Task: estimate the r²SCAN result for a (111)-oriented surface of Rh3Ga intermetallic (Pm-3m, #221) (thickness t = 13.1 Å).
Answer: surface energy 1.64 J/m2

Task: estimate the r²SCAN result for the scandium rhodium phosphide Sc3Rh7P4 (C2/m, #12).
Answer: mean Bader charge (Sc) 1.66 e, mean Bader charge (Rh) -0.46 e and mean Bader charge (P) -0.44 e

Task: estimate the LDA result for CoRu2Ni intermetallic (P4/mmm, #123) (remark: doubtful).
Answer: magnetic moment 0.22 μB/atom

Q: What does r²SCAN give for a (010)-oriented surface of yttrium chromium manganese oxide Y2CrMnO6 (P21/c, #14) (thickness t = 5.6 Å) (remark: not the ground state)?
A: The largest spin moment on one atom is 3.271 μB.

Q: What does r2SCAN+U+rVV10 give for the cobalt manganese oxide CoMn2O6 (P-31m, #162)?
A: The bulk modulus is 76 GPa.

Q: What does r²SCAN give for Tb2Ba3O5Cl2 (I4/mmm, #139)?
A: The bulk modulus is 73 GPa.

Q: What does r²SCAN give for Rh8GeSb2 (Immm)?
A: The states at the Fermi level per eV per atom of its element (Rh 4d) is 0.40, the states at the Fermi level per eV per atom of its element (Ge 4s) is 0.021, the states at the Fermi level per eV per atom of its element (Ge 4p) is 0.11, the states at the Fermi level per eV per atom of its element (Sb 5s) is 0.010 and the states at the Fermi level per eV per atom of its element (Sb 5p) is 0.15.

Q: What does r²SCAN give for ScHf3Pt2 intermetallic (Pmc21, #26)?
A: The states at Fermi level with spin-orbit coupling is 0.51 per eV per atom and the cohesive energy with spin-orbit coupling is 6.33 eV/atom.

Q: What does r²SCAN give for the sodium protactinium nitride NaPaN2 (R-3m, #166)?
A: The formation energy is -1.44 eV/atom.

Q: What does r2SCAN+rVV10 give for a LiGa (111)/Zn2SiO4 (21-31) stack (remark: this method failed a lab check: work of separation)?
A: The work of separation is 1.77 J/m².

Q: What does r²SCAN give for dicobalt trisulfide (Co2S3) (P-31c, #163)?
A: The mean Bader charge (Co) is 0.80 e and the mean Bader charge (S) is -0.53 e.

Q: What does SevenNet-0 (machine-learned potential) give for Zn2GeSiP4 (I-4, #82)?
A: The lowest optical phonon at the zone centre (negative if imaginary) is 89.33 cm⁻¹.

Task: estimate the r²SCAN result for KPrTiO4 (P4/nmm) (remark: 4f levels left out).
Answer: energy above hull 0.0 meV/atom and density 4.94 g/cm³

Task: estimate the GW (G₀W₀@PBE) result for Ba3Sc2Bi4 intermetallic (C2/m, #12) (under biaxial strain of +1.5% in the (100) plane).
Answer: theoretical smallest direct gap 1.103 eV

Task: estimate the HSE06 result for Cd vacancy in Mg2Cd2TeSe3 (C2) (remark: further charges may be stable).
Answer: transition level above valence band (+2/0) 0.78 eV, transition level below conduction band (+2/0) 1.60 eV, transition level above valence band (0/-1) 1.03 eV, transition level below conduction band (0/-1) 1.36 eV, transition level above valence band (-1/-2) 1.25 eV and transition level below conduction band (-1/-2) 1.14 eV

Q: What does r2SCAN+U give for MgCoO2 (P21/m) (at 300 K)?
A: The median free path (heat carriers) is 60 nm, the median speed (heat carriers) is 4.3 km/s and the median lifetime (heat carriers) is 13 ps.

Q: What does r²SCAN give for Ba2Pd2Ga3 intermetallic (C2/m, #12)?
A: The resistivity times mean free path along worst axis is 26.0 ×10⁻¹⁶ Ω m².

Task: estimate the HSE06 + SOC result for hole carriers in Mo2WTe4Se2 (P3m1, #156).
Answer: Seebeck coefficient at 300 K (doping 1e+18 per cm³) 525 μV/K, Seebeck coefficient at 300 K (doping 1e+19 per cm³) 327 μV/K, Seebeck coefficient at 300 K (doping 1e+20 per cm³) 134 μV/K and Seebeck coefficient at 300 K (doping 1e+21 per cm³) 39 μV/K

Task: estimate the r²SCAN result for a (110)-oriented surface of silver cadmium aluminum sulfide AgCd2AlS4 (I-42m, #121) (outermost layer AgAlS2, subsurface S, from the bulk band edges).
Answer: surface electron affinity 4.41 eV

Task: estimate the r2SCAN+rVV10 result for iodargyrite (silver(I) iodide).
Answer: rms displacement at 298 K (Ag, c) 0.282 Å, rms displacement at 298 K (Ag, perpendicular to c) 0.286 Å, rms displacement at 298 K (I, c) 0.232 Å and rms displacement at 298 K (I, perpendicular to c) 0.236 Å

Task: estimate the r²SCAN result for monoclinic strontium aluminate.
Answer: shear modulus 49 GPa and Young's modulus 123 GPa

Task: estimate the r2SCAN+rVV10 result for Sr2AgAs (Fm-3m).
Answer: bulk over shear modulus 1.53, longitudinal sound speed 3.87 km/s, transverse sound speed 2.29 km/s, mean sound speed 2.53 km/s, Debye temperature 250 K and minimum lattice thermal conductivity 0.52 W/(m K)

Task: estimate the r²SCAN result for high-temperature hexagonal barium monoaluminate.
Answer: lowest optical phonon at the zone centre (negative if imaginary) 61.31 cm⁻¹

Q: What does r²SCAN give for lutetium(III) oxide (Lu2O3) (R-3c, #167)?
A: The gap slope with pressure is 0.5 meV/GPa, the theoretical gap slope with log volume is -0.09 eV, the theoretical least direct gap slope with log volume is -0.09 eV and the hydrostatic bulk modulus is 162 GPa.
When Lu2O3 (Ia-3) is measured, the bulk modulus is 161 GPa (powder, sonic resonance).